Calculated properties

formula, space group, system, expt., functional, remark, result
KPd3Bi2, P6/mmm, -, -, r2SCAN, -, formation energy per atom -0.26 eV/atom
Ge2VSbS5, P3m1, -, -, rev-vdW-DF2, -, formation energy per atom -0.47 eV/atom
hexagonal WC, P-6m2, +2% biaxial strain in the (0001) plane, -, PBE, -, "near-Fermi-level density of states (DOS, window half-width ≈ 0.2 eV) 0.163 states/eV per atom; mean magnitude of the group velocity on the Fermi surface 4.936 10⁵ m/s; unscreened plasma energy averaged over polarisation directions 3.187 eV; intraband plasma frequency ωp (E ∥ ab) 3.380 eV; intraband plasma energy for polarisation parallel to the c axis 2.761 eV; orientation-averaged ρλ product 25.26 10⁻¹⁶ Ω m²"
TiNbTaAl5, P4/mmm, -, -, PET-MAD-S 1.6 (machine-learned potential), -, elastic stiffness constant C44 78.08 GPa; Hill-averaged Poisson ratio 0.313
delafossite copper aluminum dioxide, R-3m, -, "thermal conductivity = 3.5 W/(m K) (delafossite, 298 K), thermal conductivity = 3.5 W/(m K) (delafossite, 298 K, bulk material)", PBEsol, -, lowest ω_opt(Γ) (< 0 if imaginary) 154.8 cm⁻¹; mean phonon thermal conductivity κph at a temperature of 300 K 60.78 W m-1 K-1; lattice thermal conductivity κ⊥ (normal to c) at 300 K 55.63 W m-1 K-1; c-axis phonon thermal conductivity κph at T = 300 K 71.07 W m-1 K-1; isotropic average of the lattice thermal conductivity tensor at 300 K in the absence of isotopic disorder 61.62 W m-1 K-1
LiBa2AlSi2, P-4m2, -, -, PBE, -, V/N 26.1 Å³ per atom
Nb5SiSb2, I4/mcm, -, -, r2SCAN, -, magnetic moment 0.00 μB per atom
Nb3W, Fm-3m, -, -, PBEsol, -, density ρ 11.36 g/cm³; nearest-neighbor distance averaged over all atoms 2.800 angstrom; cell length a 6.467 angstrom; mean Nb–neighbor distance (8 nearest neighbors) 2.800 angstrom; mean W–neighbor distance (8 nearest neighbors) 2.800 angstrom
lanthanum aluminum germanide (LaAlGe), I41md, -, -, PBE, doubtful, "near-Fermi-level density of states (DOS, window half-width ≈ 0.2 eV) 0.170 states/eV per atom"
CsGaSnTe4, C2, -, -, r2SCAN+rVV10, -, density ρ 4.85 g/cm³; formation energy with respect to competing phases 22 meV/atom; energy of cohesion 3.04 eV/atom
beryllium phosphorus nitride (BeP2N4), Fd-3m, -, -, PBE, -, density ρ 3.90 g/cm³; formation energy with respect to competing phases 215 meV/atom; energy of cohesion 4.99 eV/atom
Mo2CrB2, P4/mbm, -, -, PBE, -, formation energy per atom -0.46 eV/atom
Na8Pd3As, R3m, -, -, r2SCAN, -, "mean interband contribution to Im ε between 800 and 2500 nm 24.6; volume-normalized absorption cross-section of a small spherical particle in water, averaged over λ = 700–1350 nm 9.2 μm² per μm³; volume-normalized absorption cross-section of a small spherical particle in water, averaged over λ = 400–700 nm 52.2 μm² per μm³"
GST-124 (GeSb2Te4), R3m, "free-standing 2D crystal, 1-layer slab", -, rev-vdW-DF2, doubtful, cleavage energy Ecl 0.39 J m⁻²
CrFe2Ge3, Cmmm, "double counting: fixed, kelvin: 600", -, PBEsol+DMFT at 600 K with a fixed double counting, -, magnetic-ion contribution to the states at the poorer edge of the DMFT gap (0 if there is no gap or a wide band sets it) 0.0 %
Li4BN2Cl, P4/mmm, -, -, r2SCAN, -, density ρ 1.61 g/cm³; formation energy with respect to competing phases 24 meV/atom
Li3FeIn2O6, C2/m, -, -, r2SCAN+U, -, magnetic moment 0.00 μB per atom
alpha-dibismuth triselenide, -, "free-standing 2D crystal, thickness of 3 layers", "Bi2Se3 (tetradymite-type layered, R-3m): optical gap = 0.82 eV (few layers, film, 2 layers, optical absorption)", PBE0@PBE, -, calculated band-gap energy 1.17 eV
KNa2NbO4, I-42m, -, -, r2SCAN, -, magnetic moment 0.00 μB per atom
lithium tetraselenophosphate (Li3PSe4), I-42m, -, -, r2SCAN, -, formation energy per atom -0.89 eV/atom
ordered LiTa0.5Nb0.5O3, R-3, "biaxial ε∥ = +1%, (0001) plane", -, HSE06@PBE, -, calculated band-gap energy 4.69 eV
NaBaAs, P4/nmm, -, -, r2SCAN, -, electronic dielectric permittivity εel (r2SCAN meta-GGA) 8.07
NaBaP, P-62m, -, volume = 28.37 Å³/atom (diffraction), r2SCAN+rVV10, -, V/N 28.1 Å³ per atom
Föppl-structure dilithium peroxide, -, external pressure of 1.5 GPa, "LiO (P63/mmc) at ambient pressure: optical gap = 3.0 eV (powder, 295 K, UV/Vis diffuse reflectance)", HSEsol, -, "calculated direct gap Eg,dir 4.393 eV"
PtS, P42/mmc, -, "formation enthalpy = -81.6 kJ/mol, or -0.423 eV/atom (cooperite)", r2SCAN+D4, -, formation energy per atom -0.55 eV/atom
Sm3Y2Pd2Sb, Fmm2, -, -, r2SCAN, -, formation energy per atom -0.82 eV/atom
tungsten hemicarbide (W2C), P-31m, (10-11) surface plane, -, r2SCAN, -, surface energy 2.94 J m⁻²
ThPtSb, P4/nmm, -, -, PBE, -, magnetic moment 0.00 μB per atom
sodium metabismuthate (NaBiO3), Pnma, -, NaBiO3 (R-3): volume = 14.30 Å³/atom (diffraction), r2SCAN, -, V/N 12.9 Å³ per atom
PtC6Te2, P-3m1, -, -, r2SCAN+rVV10, -, magnetic moment 0.00 μB per atom
NaLi2AlP2, I-42d, -, -, r2SCANh, -, magnetic moment 0.00 μB per atom
ytterbium dirhodium disilicide (YbRh2Si2), I4/mmm, -, -, "phonons alone in PBEsol, at 300 K", -, electron mean free path λ (300 K) 16.3 nm